Task: estimate the r2SCAN result for orthorhombic uranium (remark: metallic, and in good metals electrons carry most of the heat).
Answer: ratio of bulk modulus to shear modulus 1.32, longitudinal sound velocity 4.00 km s⁻¹, transverse speed of sound 2.46 km s⁻¹, Debye velocity 2.71 km s⁻¹, Debye temperature θ_D 300 K and minimum phonon thermal conductivity 0.68 W m-1 K-1
Measurements on U (Cmcm) find a longitudinal speed of sound of 3370 m/s (α), a transverse speed of sound of 1.93 km/s and a Debye temperature of 300 K (orthorhombic (α), 298 K, calorimetric).

Q: What does r2SCAN give for La4YS5 [I4/m] (remark: metallic, and in good metals electrons carry most of the heat)?
A: The ratio of bulk modulus to shear modulus is 2.06, the longitudinal sound velocity is 5.13 km s⁻¹, the transverse speed of sound is 2.78 km s⁻¹, the Debye velocity is 3.11 km s⁻¹, the Debye temperature θ_D is 318 K and the minimum phonon thermal conductivity is 0.70 W m-1 K-1.

Q: What does r2SCAN give for BaSr2RhIn [P4/mmm] (remark: metallic, and in good metals electrons carry most of the heat)?
A: The ratio of bulk modulus to shear modulus is 1.86, the longitudinal sound velocity is 3.26 km s⁻¹, the transverse speed of sound is 1.82 km s⁻¹, the Debye velocity is 2.03 km s⁻¹, the Debye temperature θ_D is 183 K and the minimum phonon thermal conductivity is 0.35 W m-1 K-1.

Q: What does r2SCAN give for PuB2C [R-3m] (remark: metallic, and in good metals electrons carry most of the heat)?
A: The ratio of bulk modulus to shear modulus is 1.29, the longitudinal sound velocity is 5.69 km s⁻¹, the transverse speed of sound is 3.52 km s⁻¹, the Debye velocity is 3.88 km s⁻¹, the Debye temperature θ_D is 512 K and the minimum phonon thermal conductivity is 1.4 W m-1 K-1.
When it is measured, the Debye temperature is 390 K (ThB2C-type rhombohedral, calorimetric, relaxation calorimetry).

Task: estimate the r2SCAN result for FeAgZn2 [P4/mmm] (remark: metallic, and in good metals electrons carry most of the heat).
Answer: ratio of bulk modulus to shear modulus 3.60, longitudinal sound velocity 4.32 km s⁻¹, transverse speed of sound 1.94 km s⁻¹, Debye velocity 2.19 km s⁻¹, Debye temperature θ_D 270 K and minimum phonon thermal conductivity 0.78 W m-1 K-1

Task: estimate the r2SCAN+rVV10 result for CdSnAs2 [P-4m2].
Answer: ratio of bulk modulus to shear modulus 2.32, longitudinal sound velocity 4.01 km s⁻¹, transverse speed of sound 2.10 km s⁻¹, Debye velocity 2.35 km s⁻¹, Debye temperature θ_D 230 K and minimum phonon thermal conductivity 0.50 W m-1 K-1
In the lab, CdSnAs2 (I-42d) shows a transverse speed of sound of 2.06 km/s and a Debye temperature of 223 K (from elastic constants).

Q: What does r2SCAN give for Fe5Rh [Cmmm] (remark: metallic, and in good metals electrons carry most of the heat)?
A: The ratio of bulk modulus to shear modulus is 2.46, the longitudinal sound velocity is 5.86 km s⁻¹, the transverse speed of sound is 3.01 km s⁻¹, the Debye velocity is 3.37 km s⁻¹, the Debye temperature θ_D is 435 K and the minimum phonon thermal conductivity is 1.2 W m-1 K-1.

Task: estimate the r2SCAN result for Y3Pd7 [C2/m] (remark: metallic, and in good metals electrons carry most of the heat).
Answer: ratio of bulk modulus to shear modulus 2.72, longitudinal sound velocity 4.42 km s⁻¹, transverse speed of sound 2.19 km s⁻¹, Debye velocity 2.46 km s⁻¹, Debye temperature θ_D 280 K and minimum phonon thermal conductivity 0.71 W m-1 K-1

Q: What does r2SCAN give for CuFe2InSe4 [I-42m]?
A: The ratio of bulk modulus to shear modulus is 2.99, the longitudinal sound velocity is 4.06 km s⁻¹, the transverse speed of sound is 1.95 km s⁻¹, the Debye velocity is 2.19 km s⁻¹, the Debye temperature θ_D is 228 K and the minimum phonon thermal conductivity is 0.54 W m-1 K-1.

Q: What does r2SCAN give for Pd6InSn [P4/mmm] (remark: metallic, and in good metals electrons carry most of the heat)?
A: The ratio of bulk modulus to shear modulus is 3.68, the longitudinal sound velocity is 4.44 km s⁻¹, the transverse speed of sound is 1.98 km s⁻¹, the Debye velocity is 2.24 km s⁻¹, the Debye temperature θ_D is 264 K and the minimum phonon thermal conductivity is 0.74 W m-1 K-1.

Task: estimate the r2SCAN result for Fe5AlSi4 [P4/mmm] (remark: metallic, and in good metals electrons carry most of the heat).
Answer: ratio of bulk modulus to shear modulus 1.65, longitudinal sound velocity 8.34 km s⁻¹, transverse speed of sound 4.83 km s⁻¹, Debye velocity 5.37 km s⁻¹, Debye temperature θ_D 733 K and minimum phonon thermal conductivity 2.1 W m-1 K-1

Q: What does r2SCAN+U give for AgMo3O6(PO4)2 [P21/m]?
A: The ratio of bulk modulus to shear modulus is 2.64, the longitudinal sound velocity is 4.70 km s⁻¹, the transverse speed of sound is 2.36 km s⁻¹, the Debye velocity is 2.64 km s⁻¹, the Debye temperature θ_D is 336 K and the minimum phonon thermal conductivity is 0.95 W m-1 K-1.